Calculated properties

Formula & Space group & Case & experiment & Method & Remark & Result \\
\hline
Lu$_4$Zr$_3$O$_{12}$ & P1, No. 1 & - & - & r2SCAN & without LO-TO splitting & maximum zone-center phonon frequency (no LO-TO splitting) 720 cm^-1 \\
Sc4PtIr3 & I4/mmm & - & - & PET-OMat-S (machine-learned potential) & - & C$_{44}$ 75.77 GPa; VRH Poisson's ratio 0.338; polycrystalline longitudinal sound velocity 4.442 km s⁻¹; S-wave velocity of the polycrystalline material 2.196 km s⁻¹; θ$_D$ from the mean sound velocity 284.6 K \\
RuSbAs & P2$_1$/c, No. 14 & - & - & HSE06 & - & computed band gap 0.00 eV \\
Rh$_2$SnP & P2$_1$/c, No. 14 & - & - & r2SCAN & - & optical reflectivity R at 450 nm 49 %; optical reflectivity R at 550 nm 53 %; optical reflectivity R at 633 nm 53 %; optical reflectivity R at 650 nm 53 % \\
IrZnIn$_2$(11-20) surface & P6$_3$/mmc, No. 194 & 11.1 Å film & - & HSE06 & - & work function Φ 4.40 eV \\
In2TeSe & R-3m & (11-20) surface, 8.5 Å film & - & r2SCAN & - & work function Φ 4.36 eV \\
Cs3RbTlAl3S8 & Cc & - & - & r2SCAN & - & V/N 29.0 Å³/atom \\
Y$_4$CrOS$_6$ & Pmn2$_1$, No. 31 & - & - & r2SCAN & has imaginary modes & largest imaginary phonon frequency -79 cm^-1; maximum phonon frequency 464 cm^-1; highest long-wavelength LO phonon frequency ω$_{LO}$ 462 cm^-1 \\
UNiZn & P-62m, No. 189 & - & - & r2SCAN & - & electric field gradient V$_{zz}$ at Zn 2.59 ×10²¹ V/m²; (V$_{xx}$ − V$_{yy}$)/V$_{zz}$ at the Zn site 0.76; size of the Zn NMR quadrupolar coupling C$_Q$ 7.63 MHz; highest Zn NQR frequency 2.10 MHz \\
HfIrRh2 & P4/mmm & - & - & PET-OMAD-S (machine-learned potential) & - & bulk elastic modulus 244 GPa \\
BaSr3Ge2 & Pmc21 & - & - & r2SCAN & - & electron effective mass along a 0.11 m_e; m$_e$* along c 0.40 m_e; electron effective mass m$_e$* along the b direction 0.57 m_e \\
Ca$_2$InCuP$_2$ & P-6m2, No. 187 & on the lattice of Ca2AuCuP2 & - & PBEsol & - & lowest ω$_{opt}$(Γ) (< 0 if imaginary) -148.5 cm^-1 \\
KNaNb2O6 & Pm & -0.75% biaxial strain in the (001) plane & Na0.5K0.5NbO3 (alloy, Amm2): refractive index 2.247 (film, at 670 nm, in the basal plane, 298 K, waveguide refractometry); unstrained KNaNb2O6 (alloy, Amm2): electronic permittivity 4.8 (99% dense, 295 K, oscillator fit to infrared reflectivity and THz spectra) & r2SCAN & - & lowest ω$_{opt}$(Γ) (< 0 if imaginary) 88.97 cm^-1; direction-averaged optical dielectric constant 4.782; zero-frequency electronic refractive index (directional average) 2.187 \\
MgCd$_3$Se$_2$Te$_2$ & Cmm2, No. 35 & - & - & PET-OMat-S (machine-learned potential) & - & Hill-averaged shear modulus G$_H$ 14.08 GPa; VRH Young's modulus 37.70 GPa; VRH Poisson's ratio 0.339; polycrystalline longitudinal sound velocity 3.409 km s⁻¹; S-wave velocity of the polycrystalline material 1.684 km s⁻¹; θ$_D$ from the mean sound velocity 176.6 K \\
Rb$_3$TcO$_4$ & I-42m, No. 121 & -1% uniaxial strain along [100] & - & mBJ & doubtful & reciprocal of the direction-averaged inverse hole effective mass 8.486 m_e \\
CsGd(SO$_4$)$_2$ & P-3, No. 147 & - & - & r2SCAN & - & size of the Gd NMR quadrupolar coupling C$_Q$ 130 MHz; highest Gd NQR frequency 65.0 MHz; electric field gradient V$_{zz}$ at S -3.00 ×10²¹ V/m²; (V$_{xx}$ − V$_{yy}$)/V$_{zz}$ at the S site 0.00; size of the S NMR quadrupolar coupling C$_Q$ 5.04 MHz; highest S NQR frequency 2.52 MHz \\